CuAu-I-type GaAs0.5Sb0.5; PBEsol; Hill shear modulus: 34.86 GPa; isotropic Young's modulus in the Voigt–Reuss–Hill (VRH) scheme: 87.25 GPa; c11: 109.9 GPa; c12: 23.49 GPa; c13: 41.94 GPa; c33: 92.23 GPa
BaCdS2 [Pnma]; PBE; average volume per atom: 28 Å^3/atom; vs measured: volume = 26.38 Å³/atom (diffraction)
hexagonal cesium sodium selenide (CsNaSe) [P63/mmc, No. 194]; HSE06; computed lowest direct bandgap: 2.86 eV
rhombohedral lutetium indium oxide (LuInO3) [R-3c, No. 167]; r2SCAN; D_calc: 8.056 g/cm³; average nearest-neighbor distance ⟨d_NN⟩: 2.069 angstrom; lattice constant a: 5.703 angstrom; unit-cell parameter c: 14.83 angstrom; average nearest-neighbor distance at the 3-coordinate In site: 2.032 angstrom; vs measured: LuInO3 (P63cm): density = 8.3 g/cm³
rhombohedral CaOCl [R-3m, No. 166], nonmagnetic calculation; r²SCAN+rVV10; D_calc: 2.65 g/cm³; E_coh: 4.16 eV atom⁻¹; density of states at the Fermi level: 2.132 per eV per atom
VB3 [P6/mmm]; r2SCAN; heat of formation: -0.4 eV atom⁻¹
MgPo [P42/mnm]; HSEsol; computed lowest direct bandgap: 1.87 eV; D_calc: 5.14 g/cm³; decomposition energy ΔE_d (compound minus competing phases): 34 meV atom⁻¹; vs measured: MgPo (NiAs type, P63/mmc): density = 6.7 g/cm³ (calculated from lattice parameters)
Zr8P9Se7 [P4mm]; r²SCAN+rVV10; bulk modulus B: 108 GPa
orthorhombic scandium aluminum silicide (Sc2Al3Si) [Amm2, No. 38]; r2SCAN; D_calc: 3.03 g/cm³; decomposition energy ΔE_d (compound minus competing phases): 210 meV atom⁻¹; E_coh: 4.32 eV atom⁻¹; density of states at the Fermi level: 0.46 per eV per atom
cubic silver telluride (AgTe2) [Pa-3, No. 205]; PBEsol with the coupling to phonons; Sommerfeld coefficient: 8.87 mJ/(mol K²)
tetragonal cesium silver fluoride (CsAgF2) [I4/mcm, No. 140]; r²SCAN+rVV10; net magnetic moment μ: 0.0 μB/atom
orthorhombic MgSiN2 [Pna21]; r2SCAN; net magnetic moment μ: 0.0 μB/atom
Heusler InAg2Y; r2SCAN; average volume per atom: 21 Å^3/atom; vs measured: volume = 20.66 Å³/atom (diffraction)
ThMn12-type Fe12La; r2SCAN; maximum local moment m_max: 2.90 μB; volume magnetization μ_0M: 2.01 T; unsigned degree of spin polarisation at E_F: 53 %; lowest energy among non-FM spin configurations, referenced to FM: 189 meV per magnetic atom
tetragonal strontium cobalt iron oxide (Sr2CoFeO6) [P42/mnm, No. 136]; r²SCAN+U; maximum local moment m_max: 3.33 μB; volume magnetization μ_0M: 0.72 T; unsigned degree of spin polarisation at E_F: 42 %; lowest energy among non-FM spin configurations, referenced to FM: 36 meV per magnetic atom; vs measured: SrFe0.5Co0.5O3 (alloy, Pm-3m): saturation moment per atom = 0.6 μB
orthorhombic intermetallic Ni3Ga2Al [Cmcm, No. 63], H_i center; r2SCAN; H–host binding energy for a single guest atom: -0.85 eV; effective volume of one added hydrogen atom: 3.7 Å3; Δμ_tot of the cell upon incorporation of a single H atom: 0.00 μB